{"formula": "Ga₂Cu₂TeS₃", "sg": "C2", "xc": "r2SCAN", "thermal-expansion term (dE_g/dT)_TE at room temperature [meV/K]": -0.06, "zero-point lattice expansion (ZPLE) contribution to the band gap ZPR [meV]": -21, "thermal expansion (TE) correction to the static-lattice bandgap at room temperature [meV]": -26}
{"formula": "AlGaN₂", "sg": "Pmc2₁", "xc": "r2SCAN", "slope of Eg(T) at room temperature [meV/K]": -0.44, "zero-point renormalization of the band gap [meV]": -342, "ΔEg at room temperature relative to the static-lattice gap [meV]": -406, "thermal shift of the energy gap on going from 0 to 300 K [meV]": -64, "Tr(ε∞)/3": 4.80, "experimental value": "Al0.5Ga0.5N (alloy, P63mc): electronic permittivity 4.4 (film, in the basal plane, infrared ellipsometry)"}
{"formula": "SnZn₂O₄", "sg": "P4₁22", "xc": "r2SCAN", "fixed-lattice el-ph contribution to dE_g/dT at room temperature [meV/K]": -0.56, "band gap ZPR at fixed lattice parameters [meV]": -373, "explicit electron-phonon contribution to the Eg shift at room temperature (zero-point plus thermal) [meV]": -460}
{"formula": "SiN2", "sg": "Pa-3", "xc": "r2SCAN", "fixed-lattice el-ph contribution to dE_g/dT at room temperature [meV/K]": -0.34, "band gap ZPR at fixed lattice parameters [meV]": -671, "explicit electron-phonon contribution to the Eg shift at room temperature (zero-point plus thermal) [meV]": -702}
{"formula": "HfMgO₃", "sg": "R3c", "xc": "r2SCAN", "thermal-expansion term (dE_g/dT)_TE at room temperature [meV/K]": -0.09, "zero-point lattice expansion (ZPLE) contribution to the band gap ZPR [meV]": -34, "thermal expansion (TE) correction to the static-lattice bandgap at room temperature [meV]": -47}
{"formula": "Rb6AlSb3", "sg": "P21/m", "xc": "r2SCAN", "remark": "The slope is steeper than 3 meV/K, far beyond any that we have tested, so it's doubtful; By 300 K the gap moves by over half of itself, which is too much for a theory of second order", "thermal-expansion term (dE_g/dT)_TE at room temperature [meV/K]": -0.22, "zero-point lattice expansion (ZPLE) contribution to the band gap ZPR [meV]": -12, "thermal expansion (TE) correction to the static-lattice bandgap at room temperature [meV]": -74}
{"formula": "RhPSe", "sg": "P2₁3", "xc": "r2SCAN", "fixed-lattice el-ph contribution to dE_g/dT at room temperature [meV/K]": -0.31, "band gap ZPR at fixed lattice parameters [meV]": -70, "explicit electron-phonon contribution to the Eg shift at room temperature (zero-point plus thermal) [meV]": -125}